Calculated properties

r2SCAN run on BaBi2Ta2O9 (I4/mmm, #139) finished: volume per atom = 13.7 Å3/atom; vs measured: volume 14.09 Å³/atom (diffraction)
r2SCAN run on K2PtO3 (P63/mcm) finished: E_form = -1.23 eV per atom
PBEsol run on K2HgBr2Cl2 (C2/m, #12) finished: average electronic part of the relative permittivity = 3.435, n_∞ (orientational average) = 1.853
PBEsol run on V4GaSi (P4/mmm) finished: softest optical mode frequency at q = 0 (negative if unstable) = 156.3 1/cm
HSE06+SOC run on Ca2Zn2As3 (C2/m, #12), holes finished: thermopower S with 1e+18 carriers/cm³ at 300 K = 488 μV/K, thermopower S with 1e+19 carriers/cm³ at 300 K = 291 μV/K, thermopower S with 1e+20 carriers/cm³ at 300 K = 106 μV/K, thermopower S with 1e+21 carriers/cm³ at 300 K = 12 μV/K
HSE06+D3(BJ) run on ZrPt2SSe5 (P3m1, #156) finished: softest optical mode frequency at q = 0 (negative if unstable) = 35.36 1/cm
HSE06 run on Sc11Nb3O24 (P1, #1), interstitial Sc (Sc_i) (remark: further charges may be stable) finished: (2+/3+) CTL above the VBM = 3.38 eV, (2+/3+) CTL below the CBM = 1.14 eV
r2SCAN run on HfPdPtAl (F-43m, #216) finished: L* (CIELAB colour) = 67, redness (a*) = 4, b* (CIELAB color) = 1, CIELAB chroma C* = 4
r2SCAN run on Sr2TmTaO6 (Imm2, #44), (101) slab (remark: perhaps lowered by a distortion) finished: surface energy = 1.16 J m⁻²
r²SCAN+rVV10 run on TaIr3(110) [Pm-3m] covered by HfIr3(110) [Pm-3m], coincidence cell 2 finished: work of separation = 7.76 J m⁻², minimum distance across the interface d_min = 2.69 Å, contact potential difference Φ(HfIr3) − Φ(TaIr3) = 0.698 eV
r2SCAN run on X2-Sc2SiO5, at 600 K finished: lattice contribution to the thermal conductivity = 2.4 W m⁻¹ K⁻¹, isotopically pure lattice thermal conductivity = 2.4 W m⁻¹ K⁻¹, lattice contribution to the thermal conductivity with 100 nm grains = 2.2 W m⁻¹ K⁻¹, phononic thermal diffusivity = 0.76 mm²/s, constant-volume volumetric heat capacity ρc_v = 3.15 MJ/(m³ K), anharmonic phonon line width in % of frequency (heat-capacity-weighted average) = 5.8
DSH run on ZrSe2I2 (C2/m, #12) finished: calculated band gap = 2.50 eV
r2SCAN run on Be3Rh2I12 (P622), (10-11) surface finished: surface energy = 0.07 J m⁻²
r²SCAN+SOC run on Ag2SnSiS4 (Pmn21, #31) finished: σ_a/τ (undoped, 900 K) = 0.00011 ×10¹⁸ per Ω m s, undoped electrical conductivity over relaxation time along the b axis at 900 K = 5.5e-05 ×10¹⁸ per Ω m s, conductivity-to-relaxation-time ratio (undoped, c direction, 900 K) = 5.8e-05 ×10¹⁸ per Ω m s
r2SCAN run on La3RhPd2Sn3 (P-62m, #189) finished: unscreened plasma frequency = 2.65 eV, RMS Fermi velocity = 4.42 ×10⁵ m/s, ρλ = 32.3 ×10⁻¹⁶ Ω m², lowest free-carrier plasma energy = 2.31 eV, ω_p,max = 3.22 eV, ρλ product along the best axis = 21.5 ×10⁻¹⁶ Ω m²
r2SCAN run on Y3Au4Al4 (Immm) finished: shear modulus = 49.2 GPa, elastic modulus (E) = 128 GPa, transverse contraction ratio = 0.30, density ρ = 8.77 g/cc, incompressibility K = 106 GPa, universal anisotropic index = 0.47